trigonal TlPbMn2Cl8 (space group P-3, trigonal) | HSE | calculated band gap 0.6 eV
chalcopyrite In0.5Ga0.5P | HSE06+D3 | static permittivity 11
Hf5VSi4 (space group P4/m) | r²SCAN | field gradient Vzz (V) -0.53 ×10²¹ V/m² | field gradient's asymmetry (V) 0.00 | quadrupole coupling size (V) 0.671 MHz | highest NQR line (V) 0.144 MHz | field gradient Vzz (Si) 2.25 ×10²¹ V/m² | field gradient's asymmetry (Si) 0.00
orthorhombic MgGaON (space group Pca21, orthorhombic) | r²SCAN | net moment 0.0 μB per atom
hexagonal BaPtAg (space group P-6m2, hexagonal) | r²SCAN | field gradient Vzz (Ba) -5.85 ×10²¹ V/m² | field gradient's asymmetry (Ba) 0.00 | quadrupole coupling size (Ba) 33.4 MHz | highest NQR line (Ba) 16.7 MHz | field gradient Vzz (Ag) 14.4 ×10²¹ V/m² | field gradient's asymmetry (Ag) 0.00
triclinic La3CoIn (space group P1, triclinic) | r²SCAN | electrons per atom (filled shells, La 5d) 2.3 | band centre from the Fermi level (filled shells, La 5d) -1.51 eV | electrons per atom (filled shells, La 4f) 0.2 | band centre from the Fermi level (filled shells, La 4f) -1.34 eV | electrons per atom (filled shells, Co 3d) 7.9 | band centre from the Fermi level (filled shells, Co 3d) -1.84 eV
orthorhombic CH4N4O2 (space group Fdd2, orthorhombic) | r²SCAN+rVV10 | volume 8 Å³ per atom [experiment: volume 8.92 Å³/atom (diffraction)]
orthorhombic NaAl(CO3)(OH)2 (space group Imma, orthorhombic) | r²SCAN | energy of formation -2.0 eV per atom [experiment: formation enthalpy -1963 kJ/mol (powder, 298 K, HCl solution calorimetry)]
orthorhombic Mg2Co5B4 (space group Fmmm, orthorhombic) | r²SCAN | density 5.74 g/cm³ | energy above competing phases 33 meV/atom | cohesive energy 4.90 eV/atom | states at Fermi level 0.23 per eV per atom
trigonal MoCl6 (space group P-31m, trigonal), pressurized to 2 GPa | HSE06+D3 (remark: doubtful) | hole mass (harmonic mean over directions) 0.758 m_e
orthorhombic PtOF2 (space group Pca21, orthorhombic), F-site vacancy (V_F), Wyckoff site 4a, x = 0.15, y = 0.38, z = 0.12 | r²SCAN+rVV10 with HSE06 band edges (remark: further charges may be stable) | unpaired electrons (charge 0) 1
cubic Sc4C3(100) on a HfO2(010) [Pbca] substrate | r²SCAN+rVV10 | shortest distance across 1.98 Å
RbAlTe2 (space group I4/mcm) | r²SCAN+rVV10 | mean Bader basin volume (Rb) 26.7 Å³ | mean Bader basin volume (Al) 8.6 Å³ | mean Bader basin volume (Te) 49.8 Å³
In2Al4N3Sb3 (space group P3m1) | HSE | calculated band gap 0.0 eV
monoclinic K4AuICl2 (space group P2/m, monoclinic) | rev-vdW-DF2 | calculated band gap 3.1 eV
PdBiSb (space group F-43m) | r²SCAN+rVV10 (remark: metallic, and in good metals electrons carry most of the heat) | bulk over shear modulus 4.35 | longitudinal sound speed 3.51 km/s | transverse sound speed 1.47 km/s | mean sound speed 1.67 km/s | Debye temperature 170 K | minimum lattice thermal conductivity 0.42 W/(m K)
orthorhombic C7H6AgNO2 (space group Pna21, orthorhombic) | r²SCAN+rVV10 | energy above hull 203 meV/atom | cohesive energy 5.05 eV/atom | density 2.42 g/cm³
SrMn(BO3)2 (space group R-3) | r²SCAN+U | energy above hull 18 meV/atom | density 3.97 g/cm³
Hf2MnRu (space group Fm-3m) | WC | net moment 0.1 μB per atom
a-Si30.6Zr5.8O45.2N18.4 | r²SCAN+rVV10 (remark: a learned potential made the glass) | Cahill-Pohl minimum thermal conductivity at 300 K 1.2 W/(m K) | Cahill-Pohl minimum thermal conductivity at high temperature 1.4 W/(m K) | longitudinal speed of sound 6.59 km/s | transverse speed of sound 3.78 km/s
cubic NaF(100) on a cubic BP(110) substrate, lattice match 2 | r²SCAN+rVV10 | work of separation 0.258 J/m² | shortest distance across 2.98 Å | interface dipole -0.228 eV
tetragonal Sr2Ir4SnAs3 (space group P-4m2, tetragonal) | r²SCAN | interband ε2 (3 eV) 9.1 | interband ε2 (5 eV) 6.5
RuIr3O8 (space group Immm) | HSE | calculated band gap 0.0 eV
triclinic PdTeI2 (space group P-1, triclinic) | r²SCAN + spin-orbit coupling (remark: The undoped crystal's own electrons and holes change the coefficient by 10 μV/K or more up to 10¹⁸ per cm³ at 300 K, up to 10²⁰ at 600 K and up to 10²⁰ at 900 K, and the second set's often at heavier doping and lower temperature too. Those values, of which some even have their sign reversed, hang on the gap, and on giving electrons and holes the same relaxation time. r2SCAN usually makes a gap too narrow. HSE06 gives these bands a gap of 0.49 eV) | undoped Seebeck coefficient (300 K) -140 μV/K | undoped Seebeck coefficient (600 K) -86 μV/K | undoped Seebeck coefficient (900 K) -74 μV/K
Ca3In2O6 (space group Pmc21) | HSE | electronic permittivity 3.71 | refractive index 1.92 | birefringence 0.050 | reflectance below the gap 0.100 | electronic polarisability 16.5 Å³ per formula unit
benitoite (BaTiSi3O9), T = 600 K | r²SCAN | lattice thermal conductivity within one 100 nm grain (a) 1.5 W/(m K) | lattice thermal conductivity within one 100 nm grain (b) 1.5 W/(m K) | lattice thermal conductivity within one 100 nm grain (c) 2.5 W/(m K)
orthorhombic V12RhAl3 (space group Pmmm, orthorhombic) | r²SCAN | plasma frequency 2.26 eV | rms Fermi velocity 1.49 ×10⁵ m/s | resistivity times mean free path 15.4 ×10⁻¹⁶ Ω m² | lowest plasma frequency 2.09 eV | highest plasma frequency 2.35 eV | resistivity times mean free path along best axis 14.0 ×10⁻¹⁶ Ω m²
rock-salt SrS | r²SCAN+D4 | highest phonon at Γ with LO-TO splitting 291 cm⁻¹ | LO phonon at Γ 291 cm⁻¹ [experiment: zone-centre LO phonon 282 cm⁻¹]
hexagonal Sc6CrTe2 (space group P-62m, hexagonal) | r²SCAN | states at the Fermi level per eV per atom of its element (Sc 3d) 0.77 | states at the Fermi level per eV per atom of its element (Cr 3d) 0.36 | states at the Fermi level per eV per atom of its element (Te 5s) 0.006 | states at the Fermi level per eV per atom of its element (Te 5p) 0.053
orthorhombic CaFe3O5(001) (space group Cmcm, orthorhombic), terminated by half a layer of Fe, with O beneath, from the bulk band edges | HSE | surface ionization energy 4.8 eV
triclinic K2U3O8(TeO3)2 (space group P-1, triclinic) | r²SCAN | field gradient Vzz (K) -0.59 ×10²¹ V/m² | field gradient's asymmetry (K) 0.66 | quadrupole coupling size (K) 0.855 MHz | highest NQR line (K) 0.457 MHz | field gradient Vzz (Te) -49.8 ×10²¹ V/m² | field gradient's asymmetry (Te) 0.25
monoclinic AlInGaBAs4 (space group Pm, monoclinic) | r²SCANh+SOC | volume 21 Å³ per atom